DFT results

Q: What does r²SCAN+rVV10 give for RaSc$_2$Se$_4$ (Pnma)?
A: The volume is 26.3 Å³ per atom.

Task: estimate the r2SCAN meta-GGA result for LiMgPt$_2$Sb$_2$ (I$\bar{4}$2d).
Answer: volume 20.1 Å³ per atom

Q: What does r2SCAN meta-GGA give for Pb$_3$Bi$_2$Si$_3$O$_{12}$ (P2$_1$)?
A: The volume is 15.0 Å³ per atom.

Task: estimate the LAK result for SnSiO$_4$ (I$\bar{4}$).
Answer: volume 17.9 Å³ per atom

Task: estimate the r2SCAN meta-GGA result for NaIr$_2$As$_2$ (I4/mmm).
Answer: volume 19.8 Å³ per atom

Q: What does r²SCAN+rVV10 give for NbTeI (R3m)?
A: The volume is 29.2 Å³ per atom.

Task: estimate the r²SCAN+rVV10 result for rhombohedral SrRbCs3Cl6 (R-3c).
Answer: volume 36.3 Å³ per atom

Task: estimate the r²SCAN+rVV10 result for TlYbF3 (Pm-3m).
Answer: volume 17.9 Å³ per atom

Task: estimate the r²SCAN+rVV10 result for BaMgBiSb (P4/nmm).
Answer: volume 33.2 Å³ per atom

Task: estimate the r²SCAN+rVV10 result for rubidium tetrachlorocuprate (Rb$_2$CuCl$_4$) (P2$_1$/c).
Answer: volume 29.3 Å³ per atom
Measurements on Rb2CuCl4 (Cmce) find a volume of 28.70 Å³/atom (diffraction).

Task: estimate the r²SCANh result for silver difluoride (AgF$_2$) (Cmce).
Answer: volume 13.8 Å³ per atom
Experimentally, AgF2 (Pbca) has a volume of 13.80 Å³/atom (diffraction).

Task: estimate the r2SCAN meta-GGA result for HfGa (Cmcm).
Answer: volume 18.5 Å³ per atom
In experiments on HfGa (Pbcm), the volume is 18.35 Å³/atom (diffraction).

Q: What does r²SCAN+rVV10 give for TaOI$_2$F (Immm)?
A: The volume is 26.5 Å³ per atom.

Q: What does r2SCAN meta-GGA give for PaCoAsH2 (P-6m2)?
A: The volume is 11.8 Å³ per atom.

Q: What does r2SCAN meta-GGA give for ZrNi$_4$Si$_2$ (P4$_2$/mnm)?
A: The volume is 12.5 Å³ per atom.

Q: What does CHGNet 0.3.0 (machine-learned potential) give for hexagonal WC (P-6m2) (+0.75% biaxial strain in the (10-10) plane)?
A: The volume is 10.7 Å³ per atom.
In the lab, unstrained WC (P-6m2) shows a volume of 10.32 Å³/atom (diffraction).

Q: What does DFT (PBEsol) give for gray tin (tin) ((001) biaxial strain, ε = +3%)?
A: The volume is 35.9 Å³ per atom.
Experimentally, unstrained Sn (Fd-3m) has a volume of 34.19 Å³/atom (diffraction).

Task: estimate the PBE0 result for RbAgF$_4$ (I4/mcm).
Answer: volume 19.3 Å³ per atom

Q: What does DFT (PBEsol) give for elemental silver (Ag)?
A: The volume is 16.6 Å³ per atom.
In the lab, it shows a volume of 17.06 Å³/atom (diffraction).

Task: estimate the non-SCC DFTB (tight binding) result for w-BN (P63mc) (+1% biaxial strain in the (10-10) plane).
Answer: volume 6.5 Å³ per atom
Experimentally, unstrained BN (F-43m) has a volume of 5.91 Å³/atom (diffraction).

Task: estimate the r2SCAN meta-GGA result for Dy$_2$Hg$_2$Sn (P4/mbm).
Answer: volume 25.3 Å³ per atom

Task: estimate the r2SCAN meta-GGA result for scandium tantalate (ScTaO$_4$) (P2$_1$).
Answer: volume 10.9 Å³ per atom

Q: What does DFT (PBEsol) give for Ta$_3$Nb (Fm$\bar{3}$m)?
A: The volume is 17.6 Å³ per atom.

Q: What does r2SCAN meta-GGA give for cobalt(II) selenide (CoSe) (R3m)?
A: The volume is 15.9 Å³ per atom.
Experimentally, CoSe (P63/mmc) has a volume of 15.12 Å³/atom (diffraction).